α-aluminum oxide (space group R-3c, #167), chlorine replacing oxygen neighboring the hydrogen interstitial / HSE06 (remark: a lower state of Cl_O–H_i(+3) may be missing) / binding energy E_b (energy released on pairing) for Fermi energy at the valence band edge: 0.67 eV
Nb4PdRh2Te12(40-1) surface (space group C2/m, #12) / r²SCAN+rVV10 / work function φ: 4.89 eV
Au5InZn3 (space group P6_3/mcm, #193) / r2SCAN / maximum ρλ over the transport axes: 14.0 ×10⁻¹⁶ Ω m²
Ag5CaIn (space group I-4m2, #119) / r2SCAN / hyperbolic bandwidth: 0.00 eV / mean interband ε″ (800–2500 nm): 47
BaMgSe2 (space group R3m) / PBEsol / calculated bandgap energy: 1.79 eV
Ir2RhZn (space group Pmm2) / WC / near-Fermi-level density of states (DOS, window half-width ≈ 0.2 eV): 0.886 states/eV per atom / average Fermi velocity: 3.371 10⁵ m/s
cubic rhenium trioxide / r2SCAN / lowest optical-branch frequency at the BZ center (negative for an imaginary mode): 360.7 1/cm / electron-phonon coupling constant λ: 0.231 / electronic MFP λ_e (T = 300 K): 23.06 nm
BaAg2CrS4 (space group I-42m) / r²SCAN with spin–orbit coupling / magnetocrystalline anisotropy constant: 0.041 MJ/m³ / anisotropy energy E_ani: 0.047 meV per magnetic atom
Ag2I4Po (space group I4/m, #87) / HSE06 / calculated minimum direct band gap: 2.36 eV / calculated band gap including spin-orbit coupling: 2.33 eV / calculated smallest direct gap including spin–orbit coupling (SOC): 2.35 eV
GeHg2Te4 (space group I-4, #82), temperature: 600, bands: hse06, carriers: holes, doping: 19 / phonons at Γ and the response to a field (r²SCAN) / static dielectric constant used in AMSET: 19.1 / effective energy of the polar optical phonons: 12 meV
CuMnSb2 (space group Amm2, #38) / r2SCAN / σ_abs/V for a small spherical nanoparticle in water at λ = 400–700 nm: 14 μm²/μm³ / σ_abs/V for a small spherical nanoparticle in water at λ = 700–1350 nm: 4.0 μm²/μm³
Na5BiTe4 (space group Immm) / r²SCAN+rVV10 shifted to the HSE06 gap / refractive index n along [100] at λ = 589 nm: 3.56 / n_b(589 nm): 3.42 / refractive index n_c at 589 nm: 3.18
Ag3BiO6Tl2 (space group C2/m, #12) / BLYP / hole effective mass (harmonic mean over directions): 2.322 m₀
AuBaPtSr (space group P3m1, #156) / r2SCAN / absolute value of the nuclear quadrupole coupling constant of strontium: 50.5 MHz / maximum strontium nuclear quadrupole resonance (NQR) frequency: 8.41 MHz
ordered Cd0.5Zn0.5Se (space group P-4m2, #115), hydrogen interstitial, in the growth limit that most favours this defect / r²SCAN+rVV10 with HSE06 band edges / E_form (E_F at midgap): 1.70 eV
CdCl2-type nickel(II) chloride / HSE06 / calculated bandgap energy: 4.24 eV [lab value: band gap = 4.7 eV (single crystal, 100 K, photoconductivity)]
GeMg2Se4 (space group I-42m, #121) / r²SCAN+rVV10 / rms atomic displacement of magnesium per Cartesian direction at 0 K: 0.062 Å / rms atomic displacement of germanium per Cartesian direction at 0 K: 0.044 Å / rms atomic displacement of selenium per Cartesian direction at 0 K: 0.048 Å
Al4Ir5Mn (space group P4/mmm, #123) / r2SCAN / unscreened plasma frequency: 3.76 eV / Fermi-surface rms average of v_F: 7.37 ×10⁵ m/s / product of electrical resistivity ρ and carrier mean free path λ: 27.2 ×10⁻¹⁶ Ω m² / minimum unscreened plasma frequency: 1.22 eV / max. plasma freq.: 4.52 eV / figure of merit ρλ along the optimal transport axis: 19.0 ×10⁻¹⁶ Ω m²
trigonal magnesium arsenide, carriers: holes / a model fitted to full electron-phonon transport (PBEsol, on bands fitted to HSE06's, with spin-orbit coupling) / peak directionally averaged thermoelectric power factor for holes, predicted by a model fit to full matrix elements: 5.5 μW/(cm K²)
La2Pt8Sb (space group Amm2, #38) / r2SCAN / free-carrier plasma energy without interband screening: 3.33 eV / lowest bare plasma energy over all polarisations: 2.62 eV / lowest volume plasmon energy E_p: 12.08 eV / plasmonic quality factor −ε_1/ε_2 at 633 nm: 0.24 / total solar absorptance of an opaque surface: 39 % / daylight transmission at 10 nm thickness: 25 %
Co3Pt (space group Pmmn) / r2SCAN / DOS(E_F) (with SOC): 0.56 per eV per atom / binding energy per atom relative to free atoms (SOC included): 4.85 eV/atom
ordered In0.125Ga0.625Al0.25As (space group C2, #5), at a pressure of 4.5 GPa / HSE06 / calculated direct band gap: 1.755 eV / hole effective mass (harmonic mean over directions): 0.187 m₀
Ru6TaTi5 (space group Cmmm, #65), under biaxial strain of -3% in the (100) plane / PET-OMat-S (machine-learned potential) / strain energy: 34.55 meV atom⁻¹ / mean in-plane stress σ_∥ (positive = tensile): -13.07 GPa
Sn (100)/NbAs2 (20-1), lattice match 3 / r²SCAN+rVV10 / work of separation: 1.30 J m-2 / shortest interatomic distance across the interface: 2.70 Å / ΔΦ (Sn relative to NbAs2): -1.02 eV
Ir2PdY5 (space group I4/mcm, #140) / r2SCAN / average volume per atom: 24.2 Å³ per atom
CoH4C6O3 (space group P-1) / r²SCAN+rVV10 / enthalpy of formation: -0.32 eV/atom
LaCo2Al3 (space group Cmcm) / r2SCAN / mean-field transition temperature T_MF: 816 K / Weiss temperature: 682 K / magnon bandwidth: 741 meV / maximum spin-wave velocity: 45 km/s
tin(IV) selenide (space group Fd-3m, #227) / HSE06 / calculated bandgap energy: 1.02 eV [lab value: SnSe2 (P-3m1): band gap = 1.03 eV (n-type)]
Y2Ag2TeSe3 (space group Cm) / r²SCAN+rVV10 / mean Ag Bader volume: 21.7 Å³ / mean Y Bader volume: 15.3 Å³ / mean Te Bader volume: 36.2 Å³ / mean Se Bader volume: 31.0 Å³
Ta2NbRh9 (space group P4/mmm), neutral Nb vacancy, Nb-rich / r2SCAN / formation energy E_f: 4.32 eV
Be2Ta2W (space group P4/mbm, #127) / r2SCAN / shortest Be–Be distance: 2.10 Å / Ta–Be nearest-neighbor distance: 2.47 Å / W–Be nearest-neighbor distance: 2.56 Å
CuFrPuS3 (space group Cmcm, #63) / r²SCAN+rVV10 / mean energy of the filled sulfur 3p states measured from the valence band edge: -2.80 eV